Computed values

LaZr2Cu (P4mm) / r2SCAN meta-GGA / imaginary dielectric function ε_2 (interband only) at 0.5 eV: 58 / imaginary dielectric function ε_2 (interband only) at 0.75 eV: 77 / imaginary dielectric function ε_2 (interband only) at 1 eV: 60 / imaginary dielectric function ε_2 (interband only) at 1.25 eV: 43 / imaginary dielectric function ε_2 (interband only) at 1.5 eV: 35 / imaginary dielectric function ε_2 (interband only) at 2 eV: 21
alpha-NaTiO₅P / r2SCAN meta-GGA / single-crystal elastic constant C46: 13.0 GPa
Zr3InN (P4/mbm) / r2SCAN meta-GGA / N_4d(E_F) of Zr in states/(eV·Zr atom): 0.65 / N_5s(E_F) of In in states/(eV·In atom): 0.016 / N_5p(E_F) of In in states/(eV·In atom): 0.21 / N_2p(E_F) of N in states/(eV·N atom): 0.064
InMgSbTe (Pmn2₁) / r2SCAN+rVV10 / V/N: 34.2 Å³/atom
Sr₂CoWO₆ (strontium cobalt tungstate) (C2/m) / r2SCAN+U / maximum sphere-projected spin moment: 2.62 Bohr magnetons [experimental value: Sr2CoWO6 (P21/c): ordered moment = 2.35 μB (powder, for Co, 4 K, neutron diffraction)]
RuMnBi₂O₈ (Cmmm), T = 600 K / r2SCAN+U (remark: metallic, and in good metals electrons carry most of the heat; the lattice part leaves out scattering by electrons, so may be too high) / lattice component of thermal conductivity (κ_l): 3.9 W/m-K / lattice contribution to thermal conductivity in the isotopically pure limit: 4.0 W/m-K / lattice contribution to the thermal conductivity with 100 nm grains: 3.2 W/m-K / lattice component of thermal diffusivity: 1.3 mm²/s / C_V per unit volume: 3.14 MJ/(m³ K) / C_v-weighted anharmonic phonon linewidth as % of frequency: 5.8
SnPt₆La₂B (R3̄m) / r2SCAN meta-GGA / single-crystal elastic constant C11: 211 GPa / single-crystal elastic constant C12: 98.0 GPa / single-crystal elastic constant C13: 109 GPa / single-crystal elastic constant C33: 182 GPa / single-crystal elastic constant C44: 51.4 GPa / single-crystal elastic constant C14: -14.7 GPa
Ni₃Nb(010) (Pmmn), NbNi-terminated, with 2 Ni beneath and, on the other side, terminated by 2 Ni, with NbNi beneath / r2SCAN meta-GGA / mean surface energy γ: 2.80 J m-2 / azimuthally averaged mean surface stress (tensile > 0): 2.1 N/m
AuIr₄Y₅ (P4/mmm) / r2SCAN meta-GGA / enthalpy of formation: -0.89 eV/atom
C₇H₆ClNO₅ (P1̄) / r2SCAN+rVV10 / E above hull: 365 meV/atom / cohesion energy: 4.84 eV/atom / crystallographic density D_x: 1.79 g/cm3
HgAsP (Cm) / r2SCAN+rVV10 / avg. Bader charge (Hg): 0.15 e / avg. Bader charge (As): 0.08 e / avg. Bader charge (P): -0.23 e
Cu₃PdLi₃ (P6₃/m) / r2SCAN meta-GGA / elastic shear modulus: 28 GPa / modulus of elasticity: 73 GPa
GaAs₀.₂₅P₀.₇₅/GaAs₀.₉₃₇₅Sb₀.₀₆₂₅ heterojunction, pseudomorphic on GaAs₀.₃₇₅P₀.₆₂₅(001) / HSE06 + spin-orbit coupling / ΔE_c (GaAs₀.₉₃₇₅Sb₀.₀₆₂₅ relative to GaAs₀.₂₅P₀.₇₅): -0.190 eV / ΔE_v (GaAs₀.₂₅P₀.₇₅ relative to GaAs₀.₉₃₇₅Sb₀.₀₆₂₅): -0.584 eV / theoretical band gap E_g of GaAs₀.₂₅P₀.₇₅: 2.023 eV / theoretical band gap E_g of GaAs₀.₉₃₇₅Sb₀.₀₆₂₅: 1.249 eV
ZnRhNiHf (I4̄m2) / r2SCAN meta-GGA / resistivity–mean free path product along the worst axis: 42.4 ×10⁻¹⁶ Ω m²
UPb₃O₆ (Pnma) / r2SCAN + spin-orbit coupling / spin splitting of the valence band: 0.00 meV / linear-in-k valence-band spin-splitting parameter: 0.00 eV Å / conduction band spin-splitting energy: 0.00 meV / spin-splitting parameter α of the conduction band: 0.00 eV Å
Sn₂MnBa₃O₉(101̄0) (P3̄m1), terminated by a half layer of O, with BaMnO beneath, from the bulk band edges / r2SCAN+U / surface electron affinity χ: 4.88 eV